Task: estimate the r²SCAN result for Sn4SSe3 (space group Pmmm).
Answer: V/N 26.6 Å^3/atom

Q: What does r2SCAN+U give for Sr3NiRu2O9 (space group P-3m1, trigonal)?
A: The V/N is 12.1 Å^3/atom.

Q: What does r²SCAN give for LaYPdAu (space group Amm2, orthorhombic)?
A: The V/N is 24.9 Å^3/atom.

Q: What does r²SCAN give for Na3VO3Se (space group R3c, rhombohedral)?
A: The V/N is 16.6 Å^3/atom.

Q: What does r²SCAN give for CuAl7 (space group C2/m)?
A: The V/N is 15.3 Å^3/atom.

Task: estimate the r²SCAN result for FrHS2O6F2 (space group C2/c, monoclinic).
Answer: V/N 16.7 Å^3/atom

Q: What does r²SCAN give for HfFe2Si2 (space group Pbcm, orthorhombic)?
A: The V/N is 13.2 Å^3/atom.

Task: estimate the r²SCAN result for ordered LaCsSe0.75S0.25Te (space group R3m, rhombohedral).
Answer: V/N 39.5 Å^3/atom

Task: estimate the PET-OMat-S (machine-learned potential) result for ordered Rb1.5Cs0.5AgBi (space group Pm, monoclinic).
Answer: V/N 43.0 Å^3/atom

Q: What does r²SCAN give for Fe4Ni3Si (space group Immm)?
A: The V/N is 11.3 Å^3/atom.

Task: estimate the r²SCAN result for SrCaAgSi3 (space group Fmmm, orthorhombic).
Answer: V/N 22.7 Å^3/atom

Q: What does rVV10 give for C6H6BrN (space group P21/m, monoclinic)?
A: The V/N is 10.9 Å^3/atom.
In experiments on it, the volume is 11.43 Å³/atom (120 K, diffraction).

Task: estimate the MACE-MPA-0 (machine-learned potential) result for ordered Sr0.75Ca0.25O (space group P-43m, cubic).
Answer: V/N 21.6 Å^3/atom

Q: What does r²SCAN give for Mn10FeCo (space group Cmmm, orthorhombic) (2/2 superlattice) (remark: doubtful: it relaxed to a cell whose proportions differ from the given one's by over 8%)?
A: The V/N is 12.9 Å^3/atom.

Q: What does PET-OMat-S+D3(BJ) (machine-learned potential) give for ordered SrTe0.25S0.75 (space group Pm-3m, cubic)?
A: The V/N is 29.5 Å^3/atom.

Task: estimate the HSE result for Pb2MgCrO6 (space group I4/m, tetragonal).
Answer: V/N 11.6 Å^3/atom